LaFI₂ [R3m] / HSE06+D3 / computed direct band gap: 3.775 eV / hole effective mass (harmonic mean over directions): 0.733 m_e
RuFeO₄ [I4₁md] / r2SCAN+U / vibrational contribution to the free energy at 50 K: 71 meV atom⁻¹ / vibrational contribution to the free energy at 100 K: 70 meV atom⁻¹ / vibrational contribution to the free energy at 200 K: 63 meV atom⁻¹ / vibrational contribution to the free energy at 298 K: 49 meV atom⁻¹ / vibrational contribution to the free energy at 600 K: -28 meV atom⁻¹ / vibrational contribution to the free energy at 1000 K: -186 meV atom⁻¹
CaBa₃S₄ [P4/mmm] / r2SCAN+rVV10 / formation enthalpy: -2.39 eV/atom
Na₂RbCsBr₄ [P2/m] / r2SCAN+rVV10 shifted to the HSE06 gap / refractive index nb at 589 nm: 1.69 / refractive index na at 589 nm: 1.69 / refractive index at 589 nm normal to the ab plane: 1.70
Y₆C₂OSe₃ [C2/m] / DFT (r2SCAN) / mean Bader atomic volume of yttrium: 14.9 Å3 / mean Bader atomic volume of carbon: 21.1 Å3 / mean Bader atomic volume of oxygen: 16.3 Å3 / mean Bader atomic volume of selenium: 29.2 Å3
K2NaTlCl6 [P21/c] / r2SCAN+rVV10 / EFG tensor eigenvalue Vzz for K: -0.69 ×10²¹ V/m² / K-site field-gradient asymmetry parameter: 0.16 / magnitude of the K quadrupole coupling constant: 1.01 MHz / highest K NQR frequency: 0.508 MHz / EFG tensor eigenvalue Vzz for Na: 0.167 ×10²¹ V/m² / Na-site field-gradient asymmetry parameter: 0.65
AlCd₂AgTe₄ [I-42m], tellurium-site vacancy / hybrid DFT (HSE06) / (2+/0) CTL above the VBM: 0.70 eV / (2+/0) CTL below the CBM: 1.13 eV / (0/2-) CTL above the VBM: 1.57 eV / (0/2-) CTL below the CBM: 0.25 eV
PrH₂ (111)/Cu₃TaTe₄ (110) stack / r2SCAN+rVV10 (remark: this method failed a lab check: work of separation) / work of separation W_sep: 0.834 J/m^2
CuAl0.5Sc0.5O2 [P63/mmc], random alloy / hybrid DFT (HSE06) / computed energy band gap: 3.57 eV
molybdite (MoO₃) / hybrid DFT (HSE06) / computed lowest direct bandgap: 4.27 eV [measured: MoO3 (orthorhombic alpha-MoO3, Pnma): smallest direct gap 3.2 eV (nanostructure, diffuse reflectance spectroscopy)]
WNbLiO₆ [P-42₁m], valence-band holes / HSE06 + spin-orbit coupling / 900 K Seebeck coefficient when doped to 1e+18 carriers per cubic centimeter: 732 uV/K / 900 K Seebeck coefficient when doped to 1e+19 carriers per cubic centimeter: 533 uV/K / 900 K Seebeck coefficient when doped to 1e+20 carriers per cubic centimeter: 336 uV/K / 900 K Seebeck coefficient when doped to 1e+21 carriers per cubic centimeter: 143 uV/K
SnZnCa₂O₅ [Cmc2₁] / DFT (r2SCAN) / E_above_hull: 79 meV atom⁻¹ / cohesive energy per atom: 4.98 eV/atom / crystal density: 5.03 g cm⁻³ / formation enthalpy with spin-orbit coupling: -2.406 eV/atom
Ir₅Y₆ [Immm] / DFT (r2SCAN) / CIELAB lightness L*: 73 / color coordinate a*: 8 / CIE b*: 9 / C* value in CIELAB color space: 12
IrNiVNb [Pmmm] / DFT (r2SCAN) / EFG tensor eigenvalue Vzz for Nb: 2.21 ×10²¹ V/m² / Nb-site field-gradient asymmetry parameter: 0.60 / magnitude of the Nb quadrupole coupling constant: 17.1 MHz / highest Nb NQR frequency: 2.76 MHz / EFG tensor eigenvalue Vzz for V: -1.08 ×10²¹ V/m²
Ag2MgSiS4 [I-42m], holes / HSE06 + spin-orbit coupling / 900 K Seebeck coefficient when doped to 1e+18 carriers per cubic centimeter: 768 uV/K / 900 K Seebeck coefficient when doped to 1e+19 carriers per cubic centimeter: 570 uV/K / 900 K Seebeck coefficient when doped to 1e+20 carriers per cubic centimeter: 373 uV/K / 900 K Seebeck coefficient when doped to 1e+21 carriers per cubic centimeter: 188 uV/K
Mg2InWO6 [P1] / r2SCAN+U / electron effective mass m*: 1.30 m_e
C₁₀H₁₂N₄O [P2/c] / r2SCAN+rVV10 shifted to the HSE06 gap / refractive index in the long-wavelength limit: 2.02 / electronic dielectric constant: 4.07 / refractive index at a wavelength of 589 nm: 2.33 / long-wavelength birefringence: 0.882 / Δn at 589 nm: 1.398 / photon energy at which the direct absorption coefficient reaches 1 μm⁻¹: 2.47 eV
Zn₂Sr [P6/mmm], substitutional gallium impurity at the zinc site, 1/24 substitution / DFT-PBEsol / density of states within about 0.4 eV of the Fermi energy: 0.689 states/eV per atom
FeCo6Zn3 [P21/m] / DFT (r2SCAN) / computed energy band gap: 0.00 eV
Al₆Co₈Y₉Lu [Pm] / DFT (r2SCAN) / energy above the convex hull of competing phases: 68 meV atom⁻¹ / cohesive energy per atom: 4.46 eV/atom / density of states at the Fermi energy: 0.55 per eV per atom
C10H11Cl4GaN2 [Cmc21] / hybrid DFT (HSE06) / computed energy band gap: 4.63 eV
hexagonal FeLuO₃ [P6₃cm] / hybrid DFT (HSE06) / largest unsigned sphere-projected magnetic moment among iron sites: 3.91 μ_B / largest unsigned sphere-projected magnetic moment among oxygen sites: 0.13 μ_B [measured: ordered moment 2.84 μB (for Fe, 6 K, neutron diffraction)]
non-crystalline Se₇₁Ge₁₆In₁₃ / DFT (r2SCAN) (remark: a learned potential made the glass) / static k value: 10.663
MnFeIrGe [Pmn21] / DFT (r2SCAN) / maximum sphere-projected spin moment: 3.47 μ_B / min E(other magnetic orders) − min E(altermagnetic orders): -35 meV per magnetic atom
C12H12O4 [P21] / r2SCAN+rVV10 / electron effective mass m*: 4.50 m_e
Ru₂CeSi₂ [I4/mmm] / DFT (r2SCAN) / ρλ along the worst axis: 25.0 ×10⁻¹⁶ Ω m² / current spin polarization: -44 %
GaInZn₄ [F-43m] / DFT (r2SCAN) / atomic volume: 17.0 A^3/atom
InPt₆Ni [P4/mmm] / r2SCAN+rVV10 / density of states within about 0.2 eV of the Fermi energy: 1.225 states/eV per atom
NiFeSi₄ [P4/mmm] / DFT (r2SCAN) / bulk elastic modulus: 187 GPa
Mg8RuAg2 [Immm] / DFT (r2SCAN) / mean Bader atomic volume of magnesium: 7.7 Å3 / mean Bader atomic volume of ruthenium: 59.2 Å3 / mean Bader atomic volume of silver: 45.0 Å3
FeScY₂Ge₃ [C2/m] / DFT (r2SCAN) / net magnetization: 0.00 μ_B/atom
Na2Sr2Ti9V2TcO28 [R-3] / r2SCAN+U / crystal density: 4.45 g cm⁻³ / energy above the convex hull of competing phases: 92 meV atom⁻¹